Computed values

Compound	Symmetry	Functional	Bulk modulus [GPa]	expt.
CuTa4Te4Se4	F-43m	r2SCAN meta-GGA	67	-
trigonal SnMg₁₁As₈	P-3m1	r²SCAN+rVV10	59	-
trigonal Al₂Mg₂S₃Te₂	P-3m1	optB86b-vdW	36	-
trigonal SnO	P31c	r²SCAN+rVV10	31	SnO (P4/nmm): bulk modulus 35 GPa (powder, energy-dispersive X-ray diffraction under pressure)
orthorhombic Au₆LaCa₅	Cmmm	r2SCAN meta-GGA	58	-
cubic Mo₄HfSc	F-43m	r2SCAN meta-GGA	186	-
orthorhombic InBaAs	Pnma	r²SCAN+rVV10	40	-
orthorhombic Ga₂Zr₅Sb₂	Cmce	r2SCAN meta-GGA	110	-
LuTi2N2	Immm	r2SCAN meta-GGA	173	-
monoclinic Al₂GaBSb₄	Pm	SevenNet-l3i5 (machine-learned potential)	52	-
rhombohedral NiOHF	R3m	r²SCAN+U+rVV10	83	-
cubic Al₂₀Cr₂La	Fd-3m	r2SCAN meta-GGA	90	-
CaYAgTe3	P21/m	r²SCAN+rVV10	41	-
In2SiTe	I-42d	r²SCAN+rVV10	48	-
tetragonal Al₂CuCoRu₂Ti₂	P-4m2	r2SCAN meta-GGA	200	-
trigonal Sn₂In₂LaBa	P-3m1	r2SCAN meta-GGA	42	-